r2SCAN with HSE06 band edges run on CaZrV₂O₈ (No. 119), N on the O site, crystallographic site 8i, (x, y, z) = (0.2, 0, 0.66) (remark: further charges may be stable) finished: (3+/+) transition level above the valence band = 1.40 eV, (3+/+) transition level below the conduction band = 2.58 eV, (+/0) donor level above the valence band = 1.50 eV, (+/0) donor level below the conduction band = 2.48 eV, (0/-) acceptor level above the valence band = 1.94 eV, (0/-) acceptor level below the conduction band = 2.04 eV
r2SCAN meta-GGA run on Zr₃Au₄ (No. 139) finished: shear modulus = 58.9 GPa, elastic modulus = 156 GPa, Poisson's coefficient ν = 0.32, crystal density = 13 g/cm^3, K = 147 GPa, elastic anisotropy (universal index) = 1.0
r2SCAN+rVV10 run on Sr₃CaS₄ (No. 65) finished: hole effective mass along [001] = 0.89 m0, effective hole mass parallel to a = 0.91 m0, mh* along b = 0.92 m0
r2SCAN meta-GGA run on Lu7Te (Cmcm) finished: mean Bader charge on lutetium atoms = 0.25 e, mean Bader charge on tellurium atoms = -1.74 e
r2SCAN meta-GGA run on BaCu₅As₃ (No. 63) finished: real part of the dielectric function at 633 nm = 8.4, imaginary dielectric function ε2(633 nm) = 10
rev-vdW-DF2 run on HfZr₂S₃Te₃ (No. 8), -1.2% biaxial strain parallel to (001) finished: density of electronic states g(E) within roughly 0.2 eV on either side of the Fermi level = 0.187 states/eV per atom, energy difference ΔE with respect to the unstrained lattice = 2.638 meV atom⁻¹, average of the two in-plane principal stresses (tension taken as positive) = -1.357 GPa
r2SCAN meta-GGA run on ScHf₄Fe₅ (No. 123) finished: product of resistivity and electron mean free path along the least favourable axis = 30.1 ×10⁻¹⁶ Ω m²
r2SCAN meta-GGA run on SrCuSF (No. 129) finished: volume per atom = 17 Å³ per atom [expt.: volume = 16.94 Å³/atom (diffraction)]
r2SCAN+rVV10 run on Ga₄SnSe₇ (No. 31) finished: volume per atom = 26 Å³ per atom [expt.: Ga4SnSe7 (Pc): volume = 26.25 Å³/atom (293 K, diffraction)]
r2SCAN meta-GGA run on RbK₂ScV₂O₈ (No. 164) finished: E above hull = 0.0 meV atom⁻¹, crystal binding energy relative to isolated atoms = 5.55 eV atom⁻¹, crystal density = 3.35 g/cm^3
r2SCAN meta-GGA run on CsGeO6I (P312) (remark: doubtful) finished: orientationally averaged effective hole mass (harmonic average) = 2.868 m0
HSE06 hybrid DFT run on Zr₃Sb₂ (No. 166) finished: formation enthalpy = -0.6 eV atom⁻¹
r2SCAN meta-GGA run on Sc₃NiIr₂ (No. 123) finished: mean Bader charge on scandium atoms = 1.59 e, mean Bader charge on nickel atoms = -1.32 e, mean Bader charge on iridium atoms = -1.72 e
r2SCAN meta-GGA run on LaTaSe₃ (No. 12) finished: absorption cross section per particle volume (C_abs/V) for a small sphere immersed in water, 400 to 700 nm = 6.5 μm²/μm³, absorption cross section per particle volume (C_abs/V) for a small sphere immersed in water, 700 to 1350 nm = 3.9 μm²/μm³
HSE06 hybrid DFT run on Ba₃Mn₂RuO₉ (No. 160) finished: size of the largest magnetic moment inside any manganese atomic sphere = 2.59 Bohr magnetons, size of the largest magnetic moment inside any ruthenium atomic sphere = 1.13 Bohr magnetons, size of the largest magnetic moment inside any oxygen atomic sphere = 0.10 Bohr magnetons
r2SCAN+rVV10 run on ZrMoSe₃Te (No. 156), at a pressure of 4 GPa finished: lowest optical phonon frequency at Γ (imaginary shown as negative) = 28.93 cm-1
PET-OMat-S (machine-learned potential) run on Ga₅P₂AsBi₂ (No. 5) finished: lowest optical phonon frequency at Γ (imaginary shown as negative) = 60.06 cm-1
HSE06 hybrid DFT run on Mg14CrVO16 (Pmmm) finished: size of the largest magnetic moment inside any chromium atomic sphere = 3.16 Bohr magnetons, size of the largest magnetic moment inside any vanadium atomic sphere = 2.14 Bohr magnetons
r2SCAN meta-GGA run on interstitial oxygen segregated at the ScSi(010)/Si(001) interface, 1.69×10¹⁴ atoms/cm² (remark: the Fermi level reaches a band edge; an idealized interface; this method failed its lab check) finished: ΔφBn, doped minus clean interface = 0.02 eV
HSE06 hybrid DFT run on cubic double perovskite Sr₂IrNiO₆ finished: volume per atom = 12 Å³ per atom
HSEsol run on IrCo₂NiGa₄ (10-10) surface (No. 166), t_film = 4.7 Å finished: net spin moment = 0.5 μ_B/atom
HSE06 hybrid DFT run on Nb2Fe3Ge (R-3m) finished: theoretical bandgap energy = 0.0 eV
r2SCAN meta-GGA run on Ti₄Ni₅Cu (No. 123) finished: product of resistivity and electron mean free path along the least favourable axis = 30.7 ×10⁻¹⁶ Ω m²
rev-vdW-DF2 run on 2H-MoTe2 (P63/mmc), -1% biaxial strain in the (0001) plane finished: lowest optical phonon frequency at Γ (imaginary shown as negative) = 24.70 cm-1, average lattice thermal conductivity at 300 K = 16.14 W/(m K), κL perpendicular to c at 300 K = 22.90 W/(m K), c-axis lattice thermal conductivity at 300 K = 2.602 W/(m K), average lattice thermal conductivity of the isotopically pure crystal at 300 K = 17.18 W/(m K) [expt.: unstrained MoTe2 (P63/mmc): thermal conductivity = 19 W/(m K) (single crystal, in the basal plane, 300 K, beam-offset TDTR), thermal conductivity = 2.5 W/(m K) (single crystal, along c, 300 K, TDTR)]
r2SCAN+rVV10 run on C₁₀H₁₈P₂Pb (No. 15) finished: hole effective mass along [001] = 0.56 m0, mh* along b = 1.9 m0
r2SCAN meta-GGA run on Sc₃Zr₂Fe₂ (No. 12) finished: volume per atom = 20 Å³ per atom
r2SCAN meta-GGA run on TiCuGe (Pnma) finished: average interband dielectric loss factor ε″ over the 800–2500 nm band = 28
DFT-LDA run on Cu₂HgTiSe₄ (No. 121) finished: lowest optical phonon frequency at Γ (imaginary shown as negative) = 36.58 cm-1
r2SCAN meta-GGA run on Cu9Ti2O6(B2O5)2(BO3)2 (P-1) finished: nearest-neighbour bond length d(B–O) = 1.34 Å, nearest-neighbour bond length d(Ti–O) = 1.84 Å, nearest-neighbour bond length d(Cu–O) = 1.86 Å
r2SCAN meta-GGA run on CrSiP₂ON₅ (No. 8), temperature: 300, grain: 20 finished: τ_4ph⁻¹/τ_tot⁻¹ for heat-carrying modes (r2SCAN-BTE, T = 300 K) = 2.6 %, Λ50 at 300 K (phonon BTE, r2SCAN) = 174.3 nm
r2SCAN meta-GGA run on Ti₂VFe (No. 123) finished: abs(CQ) for V = 4.94 MHz, position of the highest-frequency peak in the vanadium NQR spectrum = 1.06 MHz, EFG tensor eigenvalue Vzz for Fe = -3.32 ×10²¹ V/m², asymmetry parameter of the electric field gradient at Fe = 0.00
PBEsol+DMFT run on TiVGe (No. 129) finished: theoretical bandgap energy = 0.0 eV